matlockite PbFCl: calculated and measured properties

Lattice constant a: experiment: 4.1 Å (matlockite, single crystal, X-ray rotation and Laue); 4.106 Å (matlockite); 4.11 Å (matlockite) | calculated: DFT (r2SCAN) 4.107 Å; DFT (PBEsol) 4.065 Å; hybrid DFT (HSE06) 4.115 Å; DFT (PBE) 4.143 Å
Band gap: experiment: 5.2 eV (single crystal, reflection spectroscopy); 4.59 eV (optical gap, single crystal, transmission edge) | calculated: DFT-LDA 3.17 eV; LAK 4.03 eV; DFT (PBE) 3.46 eV; AM05 3.42 eV; DFT (PBEsol) 3.35 eV; PBE+SOC 3.13 eV; GW (G₀W₀@LDA) 5.35 eV; GLLB-SC 5.87 eV; WC 3.31 eV; RS-DDH 5.12 eV; HSEsol 4.43 eV; hybrid DFT (HSE06) 4.53 eV; DFT (r2SCAN) 3.91 eV; PBE0 5.26 eV
Melting point: experiment: 874 K; 606 °C, or 879 K; 608 °C, or 881 K (single crystal) | calculated: DFT (PBEsol) 694.9 K; DFT (r2SCAN) 795.5 K
Lattice constant c: experiment: 7.23 Å (matlockite, 299 K, X-ray diffraction); 7.233 Å (matlockite) | calculated: hybrid DFT (HSE06) 7.336 Å; DFT (r2SCAN) 7.251 Å; DFT (PBE) 7.37 Å; DFT (PBEsol) 7.185 Å
Density: experiment: 7.12 g/cm³ (matlockite, measured specific gravity); 7.05 g/cm³ (tetragonal, 298 K); 7.129 g/cm³ (matlockite) | calculated: HSE06+D3 7.29 g/cm³; rev-vdW-DF2 7.09 g/cm³; DFT (r2SCAN) 7.09 g/cm³; r2SCANh 7.12 g/cm³; r2SCAN+rVV10 7.24 g/cm³; optB86b-vdW 7.13 g/cm³; PBE0 7.01 g/cm³; DFT (PBEsol) 7.318 g/cm³; hybrid DFT (HSE06) 7 g/cm³; DFT (PBE) 6.869 g/cm³
Formation energy: experiment: -534.7 kJ/mol, or -1.847 eV/atom (formation enthalpy, 298 K); -534 kJ/mol, or -1.84 eV/atom (formation enthalpy, tetragonal) | calculated: optB86b-vdW -1.968 eV/atom; r2SCAN+SOC -1.916 eV/atom; r2SCANh -2.036 eV/atom; vdW-DF3-opt1 -1.99 eV/atom; PBE+SOC -1.696 eV/atom; rev-vdW-DF2 -1.944 eV/atom; PBE0 -1.868 eV/atom; HSE06+D3 -1.912 eV/atom; hybrid DFT (HSE06) -1.846 eV/atom; r2SCAN+rVV10 -2.091 eV/atom; PET-MAD-S 1.6 (machine-learned potential) -2.057 eV/atom; DFT (r2SCAN) -2.035 eV/atom; DFT (PBEsol) -1.819 eV/atom; RPBE -1.875 eV/atom
Entropy at 300 K: experiment: 121.8 J/(mol K) (standard entropy, 298 K); 121.75 J/(mol K) (standard entropy) | calculated: DFT (PBEsol) 118.1 J/(K mol PbFCl); PET-OMAD-S (machine-learned potential) 120.1 J/(K mol PbFCl)
Volume: experiment: 20.32 Å³/atom (diffraction) | calculated: PBE0 20.65 Å³/atom; DFT (PBE) 21.08 Å³/atom; SevenNet-l3i5 (machine-learned potential) 21.12 Å³/atom; DFT (r2SCAN) 20.42 Å³/atom; PW91 20.82 Å³/atom; DFT (PBEsol) 19.79 Å³/atom; optB86b-vdW 20.31 Å³/atom; HSE06+D3 19.86 Å³/atom; hybrid DFT (HSE06) 20.7 Å³/atom; CHGNet 0.3.0 (machine-learned potential) 20.97 Å³/atom; SCAN 20.21 Å³/atom; SevenNet-0 (machine-learned potential) 21.07 Å³/atom; DFT-LDA 18.91 Å³/atom; r2SCAN+SOC 20.38 Å³/atom